First-principles data

- NbBiCa$_{2}$O$_{6}$ in Cmc2$_{1}$: r2SCAN (remark: signs depend on the cell's orientation) electro-optical coefficient r23 2.14 pm/V, electro-optical coefficient r13 1.67 pm/V, electro-optical coefficient r33 -1.47 pm/V, electro-optical coefficient r42 0.94 pm/V, electro-optical coefficient r51 0.29 pm/V
- Al$_{12}$Mg$_{16}$Sc in I$\bar{4}$3m: r2SCAN CIELAB lightness L* 92, CIE a* 0.00, CIE 1976 b* coordinate 0.00, chroma C* 0.00
- C40 CrSi2 in P6222, Cu substituting for Cr, 1 in 9: HSE06 theoretical largest spacing between adjacent energy levels near the Fermi level 0.294 eV, theoretical energy of the lowest unoccupied state relative to the highest occupied state 0.000 eV [lab value: undoped CrSi2 (P6222): band gap = 0.35 eV]
- InSbP$_{4}$O$_{14}$ in Pna2$_{1}$: r2SCAN average Bader volume of In 11.3 Å³, average Bader volume of Sb 8.5 Å³, average Bader volume of P 2.8 Å³, average Bader volume of O 16.1 Å³
- CaN$_{2}$H$_{6}$Cl$_{2}$ in Imma: r2SCAN+rVV10 distance to the convex hull 0.0 meV atom⁻¹, crystal binding energy relative to isolated atoms 3.67 eV/atom, mass density 1.69 g/cm3
- Ru$_{2}$Ti in Fd$\bar{3}$m: HSE06 E$_{form}$ -0.17 eV/atom
- C$_{7}$H$_{8}$CuIN$_{2}$O in P$\bar{1}$: r2SCAN+rVV10 first-order pressure coefficient of the electronic gap 11.6 meV/GPa, theoretical band-gap deformation potential dE_g/d ln V -0.14 eV, theoretical volume deformation potential of the minimum direct band gap 0.65 eV, bulk modulus B 12.2 GPa
- CuSrP in P6$_{3}$/mmc: r2SCAN average Bader volume of Sr 18.2 Å³, average Bader volume of Cu 17.0 Å³, average Bader volume of P 26.9 Å³
- In$_{3}$AsSe$_{3}$ in Cm: r2SCAN + SOC (remark: The undoped crystal's own electrons and holes change the coefficient by 10 μV/K or more up to 10¹⁸ per cm³ at 600 K and up to 10¹⁹ at 900 K, and the second set's often at heavier doping and lower temperature too. Those values, of which some even have their sign reversed, hang on the gap, and on giving electrons and holes the same relaxation time. r2SCAN usually makes a gap too narrow. HSE06 gives these bands a gap of 0.91 eV) undoped Seebeck coefficient along the third-best conducting direction at 300 K -738 μV K⁻¹, undoped Seebeck coefficient along the third-best conducting direction at 600 K -380 μV K⁻¹, undoped Seebeck coefficient along the third-best conducting direction at 900 K -274 μV K⁻¹
- ScVO$_{8}$Se$_{2}$ in P2$_{1}$/c, vacancy on the O sublattice, at (0.5, 0.57, 0.97) on a 4e lattice site: r2SCAN with HSE06 band edges zero-phonon line for hole capture in charge state 0 2.33 eV, Franck–Condon shift for hole capture at charge 0 0.95 eV, average phonon energy ⟨ħω⟩ for hole trapping at a defect of charge 0 59 meV, classical activation energy for non-radiative capture of a hole by the defect with charge 0 0.50 eV, luminescence band maximum for radiative capture of a hole by the defect with charge 0 1.38 eV, emission bandwidth at 300 K for hole capture by a center of charge 0 0.62 eV
- tetragonal HfO$_{2}$ (001) on a cubic SnTe (100) substrate, coincidence cell 2: r2SCAN+rVV10 with HSE06 band edges ΔE$_{v}$ (HfO$_{2}$ relative to SnTe) -4.78 eV, ΔE$_{c}$ (HfO$_{2}$ relative to SnTe) 1.27 eV
- (010)-oriented ZnCd$_{2}$Te$_{3}$ surface in Cc, 20.2 Å thick film: r2SCAN+D3(BJ)-ATM valence band maximum below the vacuum level 5.49 eV
- F-43m GaP(110) on Fd-3m MgSc2S4(110): r2SCAN+rVV10 work of interfacial separation 0.70 J m⁻², minimum distance across the interface d$_{min}$ 2.34 Å, interfacial dipole 0.46 eV
- SnGe$_{2}$SiO$_{8}$ in Cmmm, neutral Li in an interstitial position, 24-site supercell: AM05 theoretical largest spacing between adjacent energy levels near the Fermi level 2.019 eV, theoretical energy of the lowest unoccupied state relative to the highest occupied state 0.000 eV
- TlSc$_{3}$B in Pm$\bar{3}$m: r2SCAN Drude plasma frequency 2.9 eV, root mean square electron velocity on the Fermi surface 0.29 ×10⁶ m/s, total DOS at the Fermi level (both spins) 0.79 per eV per atom, electron-phonon coupling parameter λ$_{ep}$ 0.60, λ$_{tr}$ 0.63, energy below which phonons contribute 50% of the transport coupling constant λ$_{tr}$ 19 meV
- Sr2Zn2AsP2 in C2/m: r2SCAN distance to the convex hull 13 meV atom⁻¹, crystal binding energy relative to isolated atoms 3.27 eV/atom, mass density 4.64 g/cm3
- (100)-oriented VAg$_{2}$KO$_{4}$ surface in I$\bar{4}$2m, 11.6 Å thick film: HISS theoretical minimum direct band gap 3.357 eV
- Yb$_{2}$KRbP$_{2}$ in P4mm: r2SCAN+rVV10 DOS effective mass m$_{d}$* of the conduction band 0.72 m0, effective conduction band density of states (300 K) 1.5e+19 per cm³, energy separation between the two lowest conduction bands 0.19 eV, energy separation between the two highest valence bands 0.00 eV
- Mg2Cu3 in Cmce: r2SCAN real part of the dielectric function at 633 nm -19, ε$_{2}$ at 633 nm 8.0
- PuRb$_{2}$O$_{4}$ in I4/mmm: HSE06 theoretical lowest direct bandgap 2.73 eV
- 1T-TiS$_{2}$ in P$\bar{3}$m1, H in an interstitial position, growth conditions most conducive to defect formation: r2SCAN+rVV10 with HSE06 band edges E$_{form}$ (E$_{F}$ at midgap) 0.73 eV
- Ni$_{4}$MgSi$_{2}$ in I4/mcm: r2SCAN N(E$_{F}$) 0.45 per eV per atom
- Sn$_{2}$Ga$_{2}$S$_{5}$ in Pna2$_{1}$, based on the r2SCAN crystal structure: DD-r2SCANH with spin-orbit coupling theoretical E$_{gap}$ 2.55 eV [lab value: Sn2Ga2S5 (orthorhombic): band gap = 2.02 eV]
- Li2CuW2O8 in P-1, at 600 K: r2SCAN lattice contribution to the thermal conductivity along a within one grain of size 100 nm 2.3 W m⁻¹ K⁻¹, intragrain lattice thermal conductivity along b for a grain size of 100 nm 2.5 W m⁻¹ K⁻¹, intragranular κ$_{lat}$ along the c axis (grain size 100 nm) 2.1 W m⁻¹ K⁻¹